Calculations on the lutetium iridium carbide LuIrC in P42/mmc, #131 with r2SCAN+rVV10 yield a width of the hyperbolic range of photon energy of 0.00 eV, a chroma C* of 5, a lightness L* of 75, a redness a* of -5, a yellowness b* of 0.00 and a least plasma energy over polarisations of 4.13 eV. With DFT (PBEsol), we obtain for CsN2 in I4/mmm a volume of 24.8 Å³/atom. With DFT (r2SCAN), we obtain for MgHgIn intermetallic in P4mm, #99 a volume of 22.7 Å³/atom. Calculations on Ni2ZnGa intermetallic in Fm-3m, #225 with DFT (r2SCAN) yield a density of 8.94 g/cm³, an energy above competing phases of 0 meV/atom, a cohesive energy of 3.74 eV/atom and a states at Fermi level of 0.50 per eV per atom. With EAM (force field), we obtain for B11 TiAg in P4/nmm a volume of 17.7 Å³/atom. Experiment gives TiAg (P4/mmm) a volume of 17.17 Å³/atom (diffraction). Calculations on Mn3SeS2 in P-62m, #189 with DFT (r2SCAN) yield a largest altermagnetic splitting of 0.95 eV, a mean altermagnetic splitting of 0.190 eV and a lead of the best altermagnetic order over the best other of 36.1 meV per magnetic atom. Calculations on ZrCu2In intermetallic in Fm-3m, #225 with PET-OMAD-S (machine-learned potential) yield a shear modulus (Hill average) of 46.66 GPa, a Young's modulus (Hill average) of 123.9 GPa, an elastic constant C11 of 157.1 GPa, an elastic constant C12 of 101.0 GPa, an elastic constant C44 of 65.62 GPa and a Poisson's ratio (Hill average) of 0.328. With SevenNet-l3i5 (machine-learned potential), we obtain for MgGeN2 in P3m1 a formation energy of -0.41 eV/atom. With DFT (r2SCAN), we obtain for Na4AsH in I41/a, #88 a formation energy of -0.40 eV/atom. Calculations on 650 °C-grown SnS + 50% SnSe alloy (anion share 1, K dopant at 10^19.6 atoms/cm³) with r2SCAN (remark: in holes, at the solubility limit) yield a log10 of the doping limit per cm³ of 20.33. Calculations on LiPH2 in Fddd, #70 with r2SCAN+rVV10 yield a change of the mean refractive index with pressure of 47.93 10⁻³ per GPa, a largest stress-optic coefficient of 16.9 per TPa, a largest acousto-optic figure of merit for longitudinal sound of 24.11 10⁻¹⁵ s³/kg and a largest Brillouin figure n⁷p²/ρv of 1020.4 10⁻⁹ m² s/kg. With DFT (r2SCAN), we obtain for Ca3Mn2N2F4 in Pmmn a largest atomic moment of 3.51 μB, a magnetisation of 0.00 T and a lead of parallel spins over the best other order of -583 meV per magnetic atom. With hybrid DFT (HSE06), we obtain for TlCa2SbTe4 in Cmmm, #65 a theoretical least direct gap of 0.72 eV and a theoretical band gap with spin-orbit coupling of 0.32 eV. With DFT (r2SCAN), we obtain for TiGeSi in Fdd2, #43 a formation energy of -0.43 eV/atom. With hybrid DFT (HSE06), we obtain for ordered HfI0.5Cl2.5 in Amm2, #38 a theoretical band gap of 0.71 eV. With r2SCAN+rVV10, we obtain for perovskite-type LuRh3B a share of sunlight that a flat surface absorbs of 48 %, a plasmonic quality −ε1/ε2 at 633 nm of 0.00, a reflectance at 633 nm of 53 %, a transmittance of daylight through a film 10 nm thick of 16 %, a contrast of the reflectance between polarisations at 633 nm of 0 points and a mean ε2 of the transitions between bands from 800 to 2500 nm of 14.8. With DFT (r2SCAN), we obtain for Ag3Pb(PO4)2 in C2/m, #12 a theoretical least direct gap of 0.44 eV. With HSEsol, we obtain for bismuth incorporated on the zirconium sublattice (site 1 of 2) in a sheet of ordered ZrNCl0.5Br0.5 (1 in 8) (remark: doubtful) an ionization energy of 7.19 eV. With r2SCAN+rVV10, we obtain for Pt3RhTe5 in P-3m1 a density of 10.51 g/cm³, an energy above competing phases of 16 meV/atom, a cohesive energy of 4.47 eV/atom and a states at Fermi level of 0.53 per eV per atom. Calculations on Cd2HgSSe2 in I-4m2, #119 with Stillinger-Weber (force field) yield a lowest optical phonon at the zone centre (negative if imaginary) of 68.55 cm⁻¹. With DFT (r2SCAN), we obtain for the protactinium palladium boride PaPd3B in Pm-3m, #221 (no spin) a density of 11.47 g/cm³, a cohesive energy of 5.22 eV/atom and a states at Fermi level of 1.277 per eV per atom. With optB88-vdW, we obtain for RhCuAl2 intermetallic in P3m1, #156 (on the lattice of AgCuAl2) a mean Fermi velocity of 5.256 10⁵ m/s. Calculations on the scandium cobalt silicide ScCoSi in Pnma, #62 with DFT (r2SCAN) yield a width of the hyperbolic range of photon energy of 0.00 eV, a lightness L* of 76 and a plasmonic quality −ε1/ε2 at 633 nm of 0.00. Calculations on the magnesium gallium sulfide Mg3Ga4S9 in P-3m1, #164 with r2SCAN+rVV10, averaged at 300 K yield a mean hole mass of 2.34 mₑ.